Computed values

## 6H hexagonal perovskite Ba$_3$Cr$_2$MoO$_9$
r2SCAN+U results
average atomic basin volume of barium from Bader analysis: 21.1 Å3
average atomic basin volume of chromium from Bader analysis: 7.6 Å3
average atomic basin volume of molybdenum from Bader analysis: 8.4 Å3
average atomic basin volume of oxygen from Bader analysis: 12.2 Å3

## Nb$_2$Rh$_5$Pt$_5$ [C2/m]
DFT-r2SCAN results
average interband ε₂ between 800 and 2500 nm: 70

## ZrTi4InGaC3 [R3m], (0001) surface
DFT-r2SCAN results
surface energy γ: 1.79 J m-2

## CoSb3 [Im-3]
r2SCAN+rVV10 results
cohesive energy: 3.50 eV atom⁻¹

## S [Pnnm], at 6 GPa
r2SCAN+D3(BJ) results
unit-cell parameter a: 4.090 Å
lattice parameter b: 8.761 Å
unit cell dimension c: 13.43 Å
calculated density: 2.656 g/cm^3
mean nearest-neighbor separation: 2.033 Å
shortest bond length from S to its first coordination sphere: 2.030 Å
measured: S (Pnnm): a = 4.725, b = 9.104, c = 14.532 Å (diffraction, on the paper's own axes); S (cyclododecasulfur (S12), orthorhombic, Pnnm) at ambient pressure: density = 2.04 g/cm³ (single crystal)

## Ba$_2$BiInSe$_5$ [Cmc2$_1$]
DFT-HSE06 results
atomic volume: 30.9 Å³ per atom
measured: volume = 30.29 Å³/atom (293 K, diffraction)

## antiperovskite Ca3PbO [Pm-3m]
DFT-HSE06 results
highest Gamma-point phonon wavenumber of the calculated cell: 336.8 1/cm

## Pnnm FeAs$_2$(101) on top of P$\bar{4}$m2 AlInP$_2$(100) [zincblende (110)]
r2SCAN+rVV10 results
interfacial work of separation: 1.67 J m-2
shortest film–substrate distance: 2.33 Å
interface dipole potential step ΔV: -0.249 eV

## Ho$_3$(SeO$_3$)$_4$F [P6$_3$mc]
DFT-r2SCAN results
remark: 4f levels left out
E$_{hull}$: 0.0 meV/atom
calculated density: 5.47 g/cm^3

## Ti2Se3 [R-3c], +1% biaxial strain in the (0001) plane, other dimensions held
DFT-r2SCAN results
min. optical phonon freq. at Γ (imag. as negative): 86.00 1/cm

## YZrPSe [R3m], (11$\bar{2}$0) slab, 7.5 Å film
mBEEF results
near-Fermi-level density of states (DOS, window half-width ≈ 0.2 eV): 0.515 states/eV per atom

## InGa$_5$P$_2$As$_4$ [Pm], +2.4% biaxial strain in the (001) plane
GFN1-xTB (tight binding) results
E$_{strained}$ − E$_{unstrained}$: 9.950 meV/atom
average in-plane stress (tensile positive): 2.764 GPa

## AgMoSbO$_6$ [P$\bar{3}$1c]
DFT-r2SCAN results
n(Sb 5p) per atom summed over filled states: 1.0
centroid of the occupied Sb 5p PDOS (E$_{VBM}$ = 0): -5.96 eV
n(O 2p) per atom summed over filled states: 4.9
centroid of the occupied O 2p PDOS (E$_{VBM}$ = 0): -3.79 eV

## BaAg$_2$SiSe$_2$S$_2$ [C2]
r2SCAN+rVV10 results
electron mass 7° off the c-axis: 0.19 m_e
electron m* (∥ b): 0.20 m_e
effective mass of electrons at an angle of 7° to the normal of the (100) plane: 0.32 m_e

## CuAuIn$_4$ [P4/mmm]
DFT-r2SCAN results
remark: doubtful: differences from other cells or methods may come from unequal k-meshes, smearings or other settings
mean linear expansion coefficient α at 300 K: 18.88 ×10⁻⁶ K⁻¹
Grüneisen γ(300 K): 2.192

## Sb$_2$SiTe$_4$ [R3m]
DFT-HSE06 results
theoretical E$_g$: 0.33 eV

## Cu4GaAl [C2/m]
DFT-r2SCAN results
density of states at the Fermi energy: 0.22 per eV per atom

## Cu$_3$Ti$_2$O$_6$ [C2/m]
r2SCAN+U results
E$_{form}$: -2.07 eV atom⁻¹

## Mn5CrO12 [C2/m]
r2SCAN+U+rVV10 results
E$_{form}$: -1.78 eV atom⁻¹

## Zr2Pd2AlSb [I-42d]
HSE06+SOC results
intrinsic σ/τ at 600 K: 0.0064 ×10¹⁸ per Ω m s
intrinsic σ/τ at 900 K: 0.16 ×10¹⁸ per Ω m s

## Fe3Ni2 [I4/mmm]
PBEsol, quasi-harmonic to first order results
average linear thermal expansion coefficient at 300 K (PBEsol): 10.5 ×10⁻⁶ K⁻¹
PBEsol mean coefficient of linear thermal expansion (CLTE) between 300 and 1000 K: 11.1 ×10⁻⁶ K⁻¹
average Grüneisen parameter at 300 K (PBEsol): 1.74
α$_V$ B$_T$ (300 K, PBEsol): 6.15 MPa/K

## AlPS$_2$Se$_2$ [C2]
PET-OMAD-S+D3(BJ) (machine-learned potential) results
remark: doubtful: it relaxed to a cell whose proportions differ from the given one's by over 8%
G$_{VRH}$: 14.95 GPa
VRH-averaged elastic modulus E: 37.63 GPa
VRH Poisson's ratio: 0.259
longitudinal wave velocity of the polycrystalline aggregate: 3.605 km s⁻¹
transverse sound velocity v$_t$ of the polycrystalline aggregate: 2.056 km s⁻¹
Debye temperature Θ$_D$ from the average sound velocity: 243.1 K

## AgGaP$_2$Se$_6$ [C2]
PET-OMat-S+D3(BJ) (machine-learned potential) results
bulk elastic modulus: 25 GPa

## MnPt$_4$Cu$_3$ [Pmmm]
MACE-MPA-0 (machine-learned potential) results
min. optical phonon freq. at Γ (imag. as negative): 79.93 1/cm